Computed values

With r2SCAN meta-GGA, we obtain for a (151)-oriented NiPd5 surface in Cmmm a γ_surf of 1.68 J/m².
Calculations on Heusler Rh2MnPb with r2SCAN meta-GGA yield an E_f of -0.28 eV per atom.
Calculations on L12 scandium trialuminide with r2SCAN meta-GGA yield a transport spin polarization (negative if minority spins dominate) of 0.00 %, a minimum plasma energy ħω_p over all directions of 5.94 eV, a maximum plasma frequency over all directions of 5.94 eV, a ρλ product of 13.2 10⁻¹⁶ Ω m², a resistivity–mean free path product along the most favorable axis of 13.2 10⁻¹⁶ Ω m² and a ρ × λ (worst-case axis) of 13.2 10⁻¹⁶ Ω m².
With r2SCAN meta-GGA, we obtain for double perovskite Ba2YbRuO6 an average net Bader charge per Ba atom of 1.58 e, an average net Bader charge per Yb atom of 2.11 e, an average net Bader charge per Ru atom of 2.13 e and an average net Bader charge per O atom of -1.24 e.
With r2SCAN+rVV10, we obtain for germanium monosulfide in P3m1 a convex hull distance ΔE_hull of 86 meV atom⁻¹, a crystal binding energy relative to isolated atoms of 3.78 eV per atom and a volumetric mass density of 3.66 g/cm³. Experimentally, GeS (Pnma) has a cohesive energy of 715 kJ/mol (heats of formation). Experimentally, GeS (amorphous) has a density of 3.31 g/cm³ (red-brown form, specific gravity).
Calculations on Ca2Ni2Zn15 in R-3m with r2SCAN meta-GGA yield an electric field gradient Vzz at Ca of -0.18 ×10²¹ V/m², an electric field gradient asymmetry η at the calcium nucleus of 0.00, a magnitude of e²qQ/h at the Ca site of 0.179 MHz, a maximum calcium nuclear quadrupole resonance (NQR) frequency of 0.038 MHz, an electric field gradient Vzz at Ni of -1.45 ×10²¹ V/m² and an electric field gradient asymmetry η at the nickel nucleus of 0.00.
Calculations on SiGe in Amm2 with PET-OMat-S (machine-learned potential) (remark: without LO-TO splitting) yield a highest-frequency Γ mode without LO–TO splitting of 459 cm-1. Measurements on Si0.5Ge0.5 (diamond-type random alloy, Fd-3m) find a highest zone-centre phonon of 490 cm⁻¹ (film, 300 K, Raman scattering).
With r2SCAN meta-GGA, we obtain for Ba6IrCu in R-3 an electronic DOS at the Fermi energy of 0.82 per eV per atom.
Calculations on Mn2VS4 in P-1 with r2SCAN meta-GGA yield a B0 of 67 GPa.
Calculations on NbFe6Ge6 in P6/mmm with r2SCAN meta-GGA yield a √⟨u²⟩ per Cartesian component for Nb at 0 K of 0.036 angstrom, a √⟨u²⟩ per Cartesian component for Fe at 0 K of 0.039 angstrom and a √⟨u²⟩ per Cartesian component for Ge at 0 K of 0.039 angstrom.
Calculations on Ac2FeCrO6 in P4/mmm with r2SCAN+U yield an energy offset ΔE to the next same-spin valence band of 0.11 eV.
Calculations on interstitial Ru in cubic scandium oxide in Ia-3 with DD-RSH-CAM (remark: further charges may be stable) yield a PL band width W(300 K) for hole capture by the +1 state of 0.80 eV.